Calculated properties

crystal & space group & system & theory & volume [Å³ per atom] & measured \\
\hline
Mg3HfZr2Ni6 & Immm & - & r2SCAN+rVV10 & 14.7 & - \\
TaNbCo2 & P2_1/m, No. 11 & - & PBEsol & 13.9 & - \\
Pb2HgSnS4 & R-3m, No. 166 & - & PBEsol & 23.7 & - \\
CaZnSbH & R-3m, No. 166 & - & N12 & 20.3 & - \\
La2Th3O9 & I-4m2 & - & HSE06 & 15.9 & - \\
Ru2Si3 (diruthenium trisilicide) & Pbcn, No. 60 & - & r2SCAN0 & 13.4 & volume = 13.45 Å³/atom (diffraction) \\
Nd2Os3B5 & C2, No. 5 & - & r2SCAN & 14.3 & - \\
B2 PdCu & Pm-3m & - & CHGNet 0.3.0 (machine-learned potential) & 13.7 & volume = 13.34 Å³/atom (diffraction) \\
BaAg2Si2 & I4/mmm, No. 139 & (110)-plane biaxial strain: +2% & PBEsol & 21.4 & - \\
Li2Si3O7 & Cmc21 & - & r2SCAN & 11.7 & Li2Si3O7 (Pbcm): volume = 11.95 Å³/atom (298 K, diffraction) \\
Mn2B (dimanganese boride) & I4/mcm, No. 140 & - & r2SCAN & 8.6 & volume = 9.29 Å³/atom (diffraction) \\
BaSb & P-62m & - & SCAN+rVV10 & 42.9 & - \\